Formula  Space group  Functional  Remark  Result  measured
triclinic Co₂As₂O₅  P1̄  r2SCAN+U  the magnetic order is undecided  largest atomic moment 2.60 μB; magnetisation 0.29 T; lead of parallel spins over the best other order -3 meV per magnetic atom  -
monoclinic Mn₂Sb₂S₅  C2/m  r2SCAN+rVV10  -  largest atomic moment 4.23 μB; magnetisation 0.00 T; lead of parallel spins over the best other order -50 meV per magnetic atom  -
HfCrGe  P-62m  r²SCAN  -  largest atomic moment 2.40 μB; magnetisation 0.48 T; size of the spin polarisation at Fermi level 29 %; lead of parallel spins over the best other order 38 meV per magnetic atom  -
orthorhombic Ti₃B  Cmcm  r²SCAN  -  largest atomic moment 0.79 μB; magnetisation 0.00 T; size of the spin polarisation at Fermi level 0.00 %; lead of parallel spins over the best other order -28 meV per magnetic atom  -
tetragonal GaCoRe₂Ge₄  P4̄n2  r²SCAN  -  largest atomic moment 1.37 μB; magnetisation 0.00 T  -
Ca3InO  Pm-3m  r²SCAN  the magnetic order is undecided  largest atomic moment 0.11 μB; magnetisation 0.03 T; size of the spin polarisation at Fermi level 9 %  -
orthorhombic Sc₅Ni₂SbO₁₂  I2₁2₁2₁  r2SCAN+U+rVV10  -  largest atomic moment 1.70 μB; magnetisation 0.00 T; lead of parallel spins over the best other order -2.8 meV per magnetic atom  -
monoclinic copper metavanadate  C2/c  r2SCAN+U  the magnetic order is undecided  largest atomic moment 0.66 μB; magnetisation 0.09 T; lead of parallel spins over the best other order 0.0 meV per magnetic atom  CuV2O6 (triclinic, P-1): ordered moment = 0.72 μB (for Cu, 0 K, powder neutron diffraction with NMR extrapolation)
tetragonal Co₅Fe₄LaSi₄  I4/mcm  r²SCAN  the magnetic order is undecided  largest atomic moment 2.48 μB; magnetisation 0.00 T; size of the spin polarisation at Fermi level 0.00 %; lead of parallel spins over the best other order -8 meV per magnetic atom  -
orthorhombic MoTiF₈  Cmmm  r2SCAN+U+rVV10  -  largest atomic moment 1.03 μB; magnetisation 0.00 T; lead of parallel spins over the best other order -4.7 meV per magnetic atom  -
cubic SnCo₂Sc  Fm3̄m  r²SCAN  -  largest atomic moment 1.31 μB; magnetisation 0.00 T; size of the spin polarisation at Fermi level 0.00 %; lead of parallel spins over the best other order -57 meV per magnetic atom  ordered moment = 0.55 μB (for Co, magnetization at 5 K), saturation moment per atom = 0.255 μB (at 4.2 or 5 K)
monoclinic CoBa₄S₅  P2₁/c  r²SCAN  -  largest atomic moment 2.05 μB; magnetisation 0.00 T; lead of parallel spins over the best other order -185 meV per magnetic atom  -